{"formula": "Cd2O4Si (Fddd, by diffraction, on a single crystal)", "source": "measured", "bulk modulus [GPa]": 119.5}
{"formula": "SiO2 (C2/c, coesite (monoclinic))", "source": "measured", "bulk modulus [GPa]": 96}